r²SCAN run on europium copper phosphide Eu2Cu3P4 (P-4m2) finished: ΔH_f = -0.8 eV per atom
r²SCAN run on HfTi2VO8 (Pmmm) (remark: doubtful: it includes the strain energy of another functional's geometry) finished: ΔH_f = -3.2 eV per atom
r2SCAN+rVV10 run on ordered Sr0.5Ca0.5I0.5Cl1.5 (P21) finished: ΔH_f = -2.6 eV per atom
PBE run on YNiIn2 intermetallic (Cmcm) finished: ΔH_f = -0.5 eV per atom
r²SCAN run on Ba2LaNbO6 (R-3) finished: ΔH_f = -3.3 eV per atom
r²SCAN run on Heusler SnMnNi2 finished: ΔH_f = -0.2 eV per atom [experiment: formation enthalpy = -118.8 kJ/mol, or -0.3078 eV/atom (298 K, direct reaction calorimetry)]
PBE run on CrPd3Zn2 intermetallic (P4/mmm) finished: ΔH_f = -0.4 eV per atom
PBE run on LaAu intermetallic (Pm-3m) finished: ΔH_f = -0.8 eV per atom
PBE run on cobalt nickel silicide Co2NiSi6 (P-3m1) (remark: doubtful: it includes the strain energy of another functional's geometry) finished: ΔH_f = -0.4 eV per atom
r²SCAN run on Li2PtCd2 (R-3m) finished: ΔH_f = -0.4 eV per atom
r2SCAN+rVV10 run on cesium scandium iodide CsScI4 (I-4) finished: ΔH_f = -1.5 eV per atom
LDA run on ordered Sr0.5Ca0.5ZrO3 (Cmmm) (remark: doubtful: it includes the strain energy of another functional's geometry) finished: ΔH_f = -3.6 eV per atom